Calculated properties

rev-vdW-DF2 run on ordered Si0.5Ge0.25Sn0.25 (space group Pmm2, No. 25) finished: lowest optical phonon frequency at Γ (imaginary shown as negative) = 74.80 1/cm
r2SCAN+rVV10 run on Fe2AsSe3 (space group C2/m) finished: mean atomic volume = 16.3 Å³ per atom
DFT-PBE run on GaAl2N3 (space group P3m1, No. 156) finished: calculated E_g^dir = 2.749 eV; vs experiment: GaAl2N3 (alloy, P63mc): band gap = 4.87 eV (film, optical transmittance and reflectance)
r2SCAN+rVV10 run on LiClO4 (space group I-42m, No. 121) finished: area-normalized exfoliation energy = 17.2 meV Å⁻²
DFT-r2SCAN run on SrOI2 (space group R3m, No. 160) finished: ρ_calc = 4.58 g/cm^3, decomposition energy ΔE_d (compound minus competing phases) = 106 meV/atom, cohesive energy of the solid = 3.36 eV atom⁻¹
DFT-r2SCAN run on WMoS2Se2 (space group Cm, No. 8), freestanding sheet, 1 ML finished: surface ionization potential (IP) = 5.66 eV
GW (G₀W₀@PBE) run on W2Se3Te (space group P3m1), +2% biaxial strain in the (0001) plane finished: calculated band gap = 0.96 eV
DFT-PBEsol run on beta′-AgZn finished: isochoric thermal pressure coefficient γ_V at 300 K calculated with PBEsol = 7.35 MPa/K, PBEsol product Bα_L² of bulk modulus and squared mean linear expansivity at 300 K = 49.4 J/(m³ K²)
DFT-PBEsol run on rutile MgF2, under uniaxial strain of +2% in the [001] direction finished: lowest optical phonon frequency at Γ (imaginary shown as negative) = 80.42 1/cm, orientation-averaged phonon thermal conductivity at 300 K = 17.85 W/mK, lattice contribution to the thermal conductivity normal to the c axis at 300 K = 15.16 W/mK, lattice thermal conductivity in the c direction at 300 K = 23.23 W/mK, mean phonon thermal conductivity κ_ph at 300 K, excluding phonon-isotope scattering = 18.09 W/mK; vs experiment: unstrained MgF2 (P42/mnm): thermal conductivity = 0.151 W/(cm K) (293 K), thermal conductivity = 21 W/(m K) (single crystal, in the basal plane), thermal conductivity = 0.21 W/(cm K), or 21 W/(m K) (single crystal, along c, at 273 or 293 K)
PET-OMAD-S (machine-learned potential) run on ordered K1.75Na0.25O (space group P-43m, No. 215) finished: mean atomic volume = 20.4 Å³ per atom
DFT-r2SCAN run on CaY5As4 (space group P-3m1) finished: net spin moment = 0.00 μB/atom
r2SCAN+rVV10 run on LaOBr (space group P4/nmm, No. 129) finished: ε(0) = 14.2; vs experiment: LaOBr (tetragonal layered, P4/nmm): static permittivity = 9 (nanostructure, along c, 300 K, Dirac point shift in dual-gated graphene field-effect devices)